{"compound": "Ta3Au2", "space_group": "No. 139", "method": "HSE06", "density of states within about 0.4 eV of the Fermi energy [states/eV per atom]": 0.455}
{"compound": "iron monoxide (FeO)", "space_group": "No. 194", "system": "parallel spin configuration", "lab value": "FeO (Fm-3m): ordered moment = 4.03 μB (for Fe, for the composition Fe₀.₉₉O, at 8 K, by neutron diffraction, on a powder)", "method": "r2SCAN", "density of states within about 0.4 eV of the Fermi energy [states/eV per atom]": 0.499, "spin polarization around the Fermi energy [%]": -95.10, "largest atomic spin magnetic moment [Bohr magnetons]": 3.470}
{"compound": "film of C49-TiSi2 on Si(110), with As segregated at the interface", "method": "r2SCAN with HSE06 band edges", "remark": "this method failed its lab check", "Schottky barrier height for electrons [eV]": 0.37, "Schottky barrier height for holes [eV]": 0.75}
{"compound": "MgBi2O6", "space_group": "No. 65", "method": "SCAN", "remark": "doubtful: it includes the strain energy of another functional's geometry", "ΔHf [eV atom⁻¹]": -1.29}
{"compound": "YAgS2", "space_group": "No. 19", "method": "r2SCAN+D3(BJ)-ATM+SOC", "cell volume per atom [Å3/atom]": 21.9}
{"compound": "MoRuP", "space_group": "No. 189", "system": "99Ru Mössbauer parameters", "method": "r2SCAN", "Ru Mössbauer isomer shift with respect to ruthenium metal [mm/s]": -0.30}
{"compound": "SrCuGe", "space_group": "No. 194", "method": "HSE03", "cell volume per atom [Å3/atom]": 23.9}
{"compound": "UCdBi2", "space_group": "P4/mmm", "method": "r2SCAN+rVV10", "ΔHf [eV atom⁻¹]": -0.19}
{"compound": "Ca0.35Sr0.65MoO4", "space_group": "No. 88", "system": "chemically disordered alloy", "method": "r2SCAN", "cell volume per atom [Å3/atom]": 14.0}
{"compound": "amorphous 68.4HfO2·25Al2O3·6.6Lu2O3", "method": "r2SCAN", "remark": "a learned potential made the glass", "low-frequency dielectric constant": 14.711}
{"compound": "Eu(SH)I", "space_group": "P63mc", "method": "r2SCAN+rVV10", "average QTAIM atomic volume of Eu [Å³]": 22.1, "average QTAIM atomic volume of H [Å³]": 6.2, "average QTAIM atomic volume of S [Å³]": 32.0, "average QTAIM atomic volume of I [Å³]": 50.8}
{"compound": "V3Al", "space_group": "No. 223", "system": "Be substituting for Al (Be(Al)), site fraction 1/8", "method": "HSE06", "remark": "doubtful: it includes the strain energy of another functional's geometry", "substitutional energy [eV]": 0.47}